DFT results

Formula  Space group  experiment  Method  R2SCAN gap without the coupling [eV]
orthorhombic ordered Cd0.25Zn0.75Se  No. 38  Cd0.25Zn0.75Se (alloy, F-43m): band gap = 2.46 eV (film, 15 K, photoluminescence)  r2SCAN meta-GGA  1.51